First-principles data

Task: estimate the r2SCAN+U result for Tl3Cd2MnF9 [P-3m1].
Answer: formation energy from the elements -2.37 eV/atom

Q: What does r2SCAN+U give for Fe2O3 [R-3]?
A: The formation energy from the elements is -1.62 eV/atom.
Experiment gives Fe2O3 (R-3c) a formation enthalpy of -824.2 kJ/mol.

Q: What does DFT-r2SCAN give for Th3PaC4 [R-3m]?
A: The formation energy from the elements is -0.47 eV/atom.

Q: What does DFT-r2SCAN give for SnGa3Au7 [C2/m]?
A: The formation energy from the elements is -0.04 eV/atom.

Q: What does revTPSS give for ScGa2AlO6 [C2/m] (remark: doubtful: it includes the strain energy of another functional's geometry)?
A: The formation energy from the elements is -2.45 eV/atom.

Q: What does DFT-r2SCAN give for MgY2BaO5 [Immm]?
A: The formation energy from the elements is -3.43 eV/atom.

Task: estimate the SevenNet-0 (machine-learned potential) result for CoRhPtW [Ama2] (1:1 superlattice).
Answer: formation energy from the elements -0.27 eV/atom

Q: What does PET-OMat-S (machine-learned potential) give for Al2In4NSb2As3 [Pm]?
A: The formation energy from the elements is -0.09 eV/atom.

Q: What does r2SCAN+rVV10 give for a randomly substituted solid solution of GeSe0.896S0.104 [Pnma]?
A: The formation energy from the elements is -0.22 eV/atom.

Q: What does DFT-r2SCAN give for GaIn5P4Sb2 [Cm]?
A: The formation energy from the elements is -0.28 eV/atom.

Q: What does DFT-r2SCAN give for Zr2GeN4 [Fd-3m]?
A: The formation energy from the elements is -1.08 eV/atom.

Q: What does DFT-r2SCAN give for GaAuSr3 [C2/m]?
A: The formation energy from the elements is -0.49 eV/atom.

Task: estimate the r2SCAN+rVV10 result for Ca2TeCl2 [P-3m1].
Answer: formation energy from the elements -2.41 eV/atom

Task: estimate the DFT-r2SCAN result for NbCo2Cu [P4/mmm].
Answer: formation energy from the elements 0.05 eV/atom

Task: estimate the DFT-r2SCAN result for Pu2LiCsF8 [P2/m].
Answer: formation energy from the elements -3.71 eV/atom

Q: What does r2SCAN+rVV10 give for Cs4Sc3PaSe8 [R-3m]?
A: The formation energy from the elements is -1.78 eV/atom.

Task: estimate the rVV10 result for HgF [I4/mmm].
Answer: formation energy from the elements -1.27 eV/atom
Measurements on it find a formation enthalpy of -246.2 kJ/mol (298 K).

Task: estimate the RPA@r2SCAN result for CuCNSe [R3m].
Answer: formation energy from the elements 0.26 eV/atom

Q: What does DFT-r2SCAN give for Ti2MnO5 [C2/c]?
A: The formation energy from the elements is -3.00 eV/atom.

Task: estimate the r2SCAN+rVV10 result for Y5RbSe8 [C2/m].
Answer: formation energy from the elements -2.13 eV/atom

Q: What does DFT-r2SCAN give for Nb12AuAl3 [Pmmm]?
A: The formation energy from the elements is -0.21 eV/atom.

Task: estimate the DFT-PBEsol result for PbZnS2 [P4/mmm].
Answer: formation energy from the elements -0.35 eV/atom

Q: What does DFT-r2SCAN give for AmK2P4O12 [I-4]?
A: The formation energy from the elements is -2.53 eV/atom.

Q: What does optB88-vdW give for double perovskite YBa2SbO6 [Fm-3m]?
A: The formation energy from the elements is -3.02 eV/atom.

Task: estimate the r2SCANh result for β-Nb3Br8.
Answer: formation energy from the elements -1.17 eV/atom

Task: estimate the DFT-r2SCAN result for NaHF2 [R-3m].
Answer: formation energy from the elements -2.39 eV/atom
In experiments on it, the formation enthalpy is -920.5 kJ/mol (298.15 K, evaluated thermochemical table).

Q: What does DFT-r2SCAN give for SnPd2BaSb [P2_1/m]?
A: The formation energy from the elements is -0.83 eV/atom.

Q: What does r2SCAN+U give for NpScO3 [Pnma]?
A: The formation energy from the elements is -3.72 eV/atom.

Task: estimate the r2SCAN+U result for Li3V(PO4)2 [P-1].
Answer: formation energy from the elements -2.61 eV/atom

Task: estimate the TM result for Li5RhO4 [C2/m] (remark: doubtful: it includes the strain energy of another functional's geometry).
Answer: formation energy from the elements -1.60 eV/atom

Task: estimate the DFT-PBEsol result for GaRuLa2Sb [P4/mmm].
Answer: formation energy from the elements -0.63 eV/atom

Q: What does SCAN+rVV10 give for NbBSe [R-3m]?
A: The formation energy from the elements is -0.88 eV/atom.